Compound; Space group; Case; Method; Remark; Result; experiment
MgKP; P4/nmm, No. 129; -; PBEsol; -; "elastic stiffness constant C44 15.49 GPa; maximum phonon frequency at Γ (simulation cell) 341.7 cm-1; Poisson's ratio ν_H in the Hill approximation 0.227; longitudinal sound velocity v_l (polycrystalline) 5.357 km/s; transverse wave speed c_T in a polycrystalline solid 3.183 km/s; elastic Debye temperature θ_D 361.2 K"; -
InBr; Cmcm, No. 63; atomically thin sheet, 3 layers; SCAN; -; valence band maximum below the vacuum level 4.7 eV; -
TiBaS₃; Cmc2₁, No. 36; -; HSE06; -; calculated energy gap 0.5 eV; TiBaS3 (hexagonal, P63cm): band gap = 0.3 eV (approximate value)
TiUCsTe₅; Pmma, No. 51; -; r2SCAN+rVV10; -; ΔH_f -1.0 eV per atom; -
NpBiCs₂O₆; Fm3̄m, No. 225; -; r2SCAN; -; mean atomic volume 17 Å^3/atom; -
layered RhLiO₂; R3̄m, No. 166; -; PBEsol; -; "lowest ω_opt(Γ) (< 0 if imaginary) 149.0 cm-1; relative permittivity ε_r (electronic contribution, averaged over directions) 7.447; linear CTE α_avg (300 K) 15.65 ppm/K; linear thermal expansivity normal to the c-axis at 300 K 10.35 ppm/K; α_c at 300 K 26.26 ppm/K; Grüneisen constant γ at 300 K 1.720"; -
CaLiSi₂; Pnma, No. 62; -; r2SCAN+rVV10; -; mean atomic volume 20 Å^3/atom; volume = 20.26 Å³/atom (diffraction)
Al₂HgTe₄; I4̄, No. 82; -; PET-OMAD-S (machine-learned potential); -; mean atomic volume 32 Å^3/atom; -
ScInGaN3; P3m1; -; PBEsol; -; "length of lattice vector a 3.163 angstrom; unit-cell parameter c 7.629 angstrom; ρ 6.820 g/cc; average nearest-neighbor distance 2.204 angstrom"; -
TlSbSe₂; P1, No. 1; -; r2SCAN+rVV10; -; mean atomic volume 30 Å^3/atom; TlSbSe2 (Cmmm): volume = 28.21 Å³/atom (diffraction)
zinc-doped CuGaSe₂ with a dopant concentration of 10^20.2 cm⁻³, grown at 800 °C with anion and copper shares of 1 and 1 respectively; -; -; HSE with 33% exact exchange; in holes, at the solubility limit; log₁₀(doping limit/cm⁻³) 19.85; -
antiperovskite Ni₃CoN; -; -; r2SCAN; -; "ρ 8.09 g/cc; energy relative to competing phases 95 meV per atom; atomization energy per atom 4.61 eV per atom; density of states at the Fermi level 0.97 per eV per atom"; -